[r2SCAN meta-GGA] BeS (beryllium sulfide) (P63mc, #186), T = 600 K: wavenumber below which modes carry 50% of the heat in a polycrystal with 100 nm grains = 195 cm⁻¹, wavenumber below which modes carry 90% of the heat in a polycrystal with 100 nm grains = 285 cm⁻¹
[HSE06 hybrid DFT] YPd2Au3 (Imm2, #44): calculated energy gap = 0.00 eV
[DFT (PBEsol)] Al4N3P (P-43m), at 12 GPa (remark: without LO-TO splitting): ω_max(Γ) = 629 cm⁻¹
[r2SCAN meta-GGA] La3Ni2Sn7 (Cmmm, #65): density of states at the Fermi level with spin-orbit coupling = 0.37 per eV per atom
[r2SCAN meta-GGA] La5Si2Te (Fmmm, #69), neutral tellurium vacancy defect, 32 atoms per supercell, pure elements as reference (remark: doubtful: this method may have relaxed the cell to another structure than the given one): formation energy E_f = 4.23 eV
[r2SCAN+rVV10] C10H8F3NO (P-1, #2): DOS effective mass md* of the conduction band = 3.2 m₀, effective density of states for electrons at T = 300 K = 1.4e+20 cm⁻³, splitting between the lowest and second-lowest conduction bands = 0.38 eV, effective mass of a hole (m*h) = 11 m₀, density of states effective mass of holes = 7.9 m₀, 300 K effective density of valence-band states NV = 5.6e+20 cm⁻³
[mTASK] LuAlH4F2 (I4/mmm, #139) (remark: doubtful): hole conductivity effective mass (directional harmonic mean) = 0.890 m₀
[r2SCAN+U] Ca2NiWO6 (P21/c, #14), T = 600 K: a-axis lattice thermal conductivity = 2.7 W/mK, lattice thermal conductivity along [010] = 2.6 W/mK, lattice thermal conductivity along the c axis = 2.9 W/mK
[r2SCAN+rVV10] P63/mmc NiSb(0001) on P42/mnm Ti2N(110): minimum atom–atom distance between film and substrate = 2.31 Å
[r2SCAN with HSE06 band edges] Ag2MgGeO4 (I-4, #82), magnesium vacancy defect: number of singly occupied orbitals in the -1 charge state = 1, number of singly occupied orbitals in the -2 charge state = 0.00
[r2SCAN meta-GGA] Mg12PdIn3 (P4/mmm, #123): absorption cross section per particle volume (C_abs/V) for a small sphere immersed in water, 400 to 700 nm = 8.8 μm²/μm³, absorption cross section per particle volume (C_abs/V) for a small sphere immersed in water, 700 to 1350 nm = 1.8 μm²/μm³
[r2SCAN meta-GGA] BaAuZnGa2 (I-4m2, #119): shear modulus μ = 20.0 GPa, Young's modulus of elasticity = 54.0 GPa, Poisson's ratio = 0.35, mass per unit volume = 7.96 g/cm3, hydrostatic bulk modulus = 59.2 GPa, universal anisotropy = 1.2
[r2SCAN meta-GGA] In9Ga2Bi (P4/mmm, #123): Re εr at 633 nm wavelength = -39, imaginary part of the relative permittivity at 633 nm = 22
[r2SCAN+rVV10 with HSE06 band edges] Bi3GaS6 (Cmc21, #36), iron incorporated on the gallium sublattice (remark: further charges may be stable): transition level (3+/+) above Ev = 0.42 eV, transition level (3+/+) below Ec = 1.72 eV, donor level (+/0) above Ev = 0.42 eV, donor level (+/0) below Ec = 1.72 eV, acceptor level (0/-) above Ev = 1.60 eV, acceptor level (0/-) below Ec = 0.54 eV
[r2SCAN meta-GGA] BaCdO2 (Pnma, #62): volume = 16.9 Å³ per atom [lab value: volume 16.86 Å³/atom (diffraction)]
[r2SCAN+rVV10] NaTlHgS2 (C2/m, #12): effective mass of electrons = 0.34 m₀